First-principles data

compound  symmetry  case  theory  remark  result  experiment
BaPbAu2As2  P-3m1  same cell size and shape as BaCaAu2As2  r2SCAN  -  electronic DOS in a window of about ±0.2 eV centered on the Fermi energy 0.111 states/eV per atom  -
La2HfO5  C2/c  -  r2SCAN  -  Bader partial charge averaged over La sites 2.13 e; Bader partial charge averaged over Hf sites 2.70 e; Bader partial charge averaged over O sites -1.39 e  -
B2 RhGa  Pm-3m  -  PBEsol  -  formation energy -0.70 eV per atom  formation enthalpy -146.4 kJ/mol (powder, high-temperature direct synthesis calorimetry)
Ca2CuNi2V3O12  C2/c  -  r2SCAN+U  -  phonon mean free path at 50% cumulative lattice thermal conductivity at 300 K (BTE, r2SCAN+U) 23.5 nm; four-phonon contribution to the total scattering rate of heat-carrying phonons at 300 K (BTE, r2SCAN+U) 13.0 %  -
BaSrRhIn  R3m  -  r2SCAN+rVV10  -  theoretical energy band gap 0.00 eV  -
SrCaAuAs  F-43m  -  N12-SX  without LO-TO splitting  highest optical phonon frequency at Γ 165 cm^-1  -
KIrH2Cl8  P-1  -  r2SCAN+rVV10  -  electron occupation of the 3p subshell per potassium atom 6.0; mean energy of the filled potassium 3p states measured from the valence band edge -12.04 eV; electron occupation of the 5d subshell per iridium atom 6.9; mean energy of the filled iridium 5d states measured from the valence band edge -3.76 eV; electron occupation of the 1s subshell per hydrogen atom 0.4; mean energy of the filled hydrogen 1s states measured from the valence band edge -5.57 eV  -
Nb6O  C2/m  (110) facet, terminated by a half layer of O over Nb  r2SCAN  -  Δz of surface O (positive away from the slab center) -0.15 Å  -